According to r²SCAN+U, tetragonal CrNbO₄ (space group I4₁md, #109) has a mean phonon frequency (Cr) of 304 cm-1, a mean phonon frequency (Nb) of 230 cm-1 and a mean phonon frequency (O) of 456 cm-1.

According to DFT (r2SCAN), AcTh3Ru4 (space group P21/m) has a net magnetic moment of 0.00 μB per atom.

According to DFT (r2SCAN), TiRu5CoAl5 (space group I-4m2) has a volume of 13.2 Å³ per atom.

At the DFT (r2SCAN) level, orthorhombic MnFeSi (space group Pnma, #62) shows a largest atomic moment of 3.14 μB, a magnetisation of 1.60 T, a size of the spin polarisation at Fermi level of 42 % and a lead of parallel spins over the best other order of 129 meV per magnetic atom.

According to r²SCAN+SOC, n-type conduction in monoclinic Ca₂Sn₃O₈ (space group C2/m, #12) has a Seebeck coefficient at 900 K (doping 1e+18 per cm³) of -512 μV/K, a Seebeck coefficient at 900 K (doping 1e+19 per cm³) of -316 μV/K and a Seebeck coefficient at 900 K (doping 1e+20 per cm³) of -139 μV/K.

At the DFT (r2SCAN) level, monoclinic Na₄AlSbO₆ (space group C2, #5) shows a hole mass (at 9° from [10−1]) of 8.0 m_e, a hole mass (at 14° from [101]) of 11 m_e and a hole mass (along b) of 15 m_e.

According to DFT-PBEsol, In3SeS (space group P2/m) has a formation energy of -0.38 eV per atom.

According to DFT (r2SCAN), tetragonal ordered AlP₀.₈As₀.₂ (space group I4̄, #82) has a formation energy of -0.72 eV per atom.

At the DFT (r2SCAN) level, orthorhombic LuNiSn (space group Pnma, #62) shows a states at Fermi level with spin-orbit coupling of 0.45 per eV per atom.

According to DFT (r2SCAN), orthorhombic SrPdScSe₃ (space group Cmcm, #63) has a unscreened plasma energy of free electrons of 2.03 eV, a least unscreened plasma energy over polarisations of 0.97 eV, a lowest plasmon of 1.21 eV, a width of clear window above plasmon of 0.00 eV, a sunlight absorbed by an opaque piece of 70 % and a daylight through a 10 nm film of 47 %.

According to r²SCAN with HSE06 band edges, F on O's site in Zr3SiO8 (space group I-42m) (site 8i at 0.19 0.19 0.16) (remark: further charges may be stable) has a unpaired electrons (charge +1) of 0.00 and a unpaired electrons (charge 0) of 1.

At the DFT (r2SCAN) level, hexagonal Zr₃Rh₂AuZn₃ (space group P6̄2m, #189) shows a unscreened plasma energy of free electrons of 3.16 eV, a least unscreened plasma energy over polarisations of 2.72 eV, a lowest plasmon of 13.26 eV, a sunlight absorbed by an opaque piece of 41 %, a daylight through a 10 nm film of 17 % and a width of hyperbolic range of 0.00 eV.

According to r²SCAN with HSE06 band edges, nitrogen substituting for germanium in rhombohedral Al₆Ge₅ (space group R3̄c, #167) (12c site at fractional coordinates (0, 0, 0.14), growth optimized for forming this defect) (remark: further charges may be stable) has a formation energy with Fermi level at valence band top (charge +1) of 2.98 eV, a formation energy with Fermi level at valence band top (charge 0) of 3.42 eV, a formation energy with Fermi level at valence band top (charge -1) of 3.96 eV, a formation energy with Fermi level at valence band top (charge -2) of 4.47 eV and a formation energy with Fermi level at valence band top (charge -3) of 5.13 eV.

According to DFT (r2SCAN), tetragonal Sr₂Pt₄BiAs₃ (space group P4̄m2, #115) has a formation energy of -0.73 eV per atom.

At the DFT (r2SCAN) level, cubic CaLaInSn (space group F4̄3m, #216) shows a states at Fermi level with spin-orbit coupling of 0.57 per eV per atom.

According to DFT (r2SCAN), orthorhombic Ca₃Ru₂O₇ (space group Cmc2₁, #36) (remark: the magnetic order is undecided) has a largest atomic moment of 1.13 μB, a magnetisation of 0.32 T, a size of the spin polarisation at Fermi level of 100 % and a lead of parallel spins over the best other order of 0.0 meV per magnetic atom. When it is measured, the ordered moment is 1.95 μB (orthorhombic bilayer Ruddlesden-Popper, single crystal, for Ru, vibrating sample magnetometry).